Computed values

PaU2O8 (space group Pmma) / r2SCAN shifted to the HSE06 gap / index of refraction for a-polarized light (589 nm) 2.13 / n$_{b}$(589 nm) 2.23 / RI at 589 nm (along c) 2.32
rhombohedral manganese rhodium nitride Mn$_{2}$RhN (space group No. 160) / r2SCAN meta-GGA / lightness in the CIE L*a*b* color space 79 / CIELAB red-green coordinate a* 1 / color parameter b* 2 / CIELAB chroma C* 3
LaPO4 (space group P21/c) / r2SCAN meta-GGA (remark: without LO-TO splitting) / highest phonon wavenumber at q = 0 (without LO–TO splitting) 1084 cm^-1 [measured: highest zone-centre phonon 1092 cm⁻¹ (powder, 295 K, infrared absorption)]
AgMn2GeTe4 (space group I-42m) / HSE06 hybrid DFT / calculated band gap E$_{g}$ 0.05 eV
rhombohedral Cs$_{2}$Ca(SeO$_{3}$)$_{2}$ (space group No. 166) / r2SCAN meta-GGA / density-of-states mass of conduction electrons 7.6 mₑ / effective density of states in the conduction band at 300 K 5.2e+20 cm^-3 / E$_{CB2}$ − E$_{CB1}$ 0.20 eV / hole effective mass 5.1 mₑ / hole density-of-states effective mass 16 mₑ / N$_{v}$ at 300 K 1.6e+21 cm^-3
rhombohedral ordered Cd$_{0.2}$Zn$_{0.8}$Se (space group No. 160), native Se interstitial, at the chemical potential limit most favorable to the defect / r2SCAN with HSE06 band edges / formation energy ΔE$_{f}$ with the Fermi level at the center of the bandgap 2.12 eV
monoclinic BaAg$_{2}$SiSe$_{2}$S$_{2}$ (space group No. 5) / r2SCAN and r2SCAN+rVV10 (remark: signs depend on the cell's orientation) / r32 Pockels coefficient -2.64 pm/V / r43 Pockels coefficient -2.54 pm/V / r12 Pockels coefficient 2.51 pm/V / r61 Pockels coefficient 2.21 pm/V / r22 Pockels coefficient 0.88 pm/V / r63 Pockels coefficient -0.52 pm/V
orthorhombic thallium copper hafnium selenide TlCuHfSe$_{3}$ (space group No. 63) / r2SCAN meta-GGA / calculated direct gap E$_{g}$,dir 0.739 eV
tetragonal Zr$_{3}$Al$_{2}$ intermetallic (space group No. 136) / r2SCAN meta-GGA / G-modulus 69 GPa / modulus of elasticity in tension 172 GPa
Mg5Zn3O8 (space group I4/mmm), Al substituting for Mg (site 2 of 2), 1 in 10 / PBEsol+SOC (remark: doubtful) / cell spin magnetic moment 0.214 Bohr magnetons / maximum site-projected spin moment 0.046 Bohr magnetons
rhombohedral scandium indium telluride ScInTe$_{2}$ (space group No. 166), neutral In vacancy, at the In-rich extreme / r2SCAN+rVV10 / energy of formation -0.22 eV
double perovskite LiBa$_{2}$OsO$_{6}$ / r2SCAN meta-GGA / reflectivity for light of wavelength 450 nm 31 % / reflectivity for light of wavelength 550 nm 26 % / reflectivity for light of wavelength 633 nm 23 % / reflectivity for light of wavelength 650 nm 22 %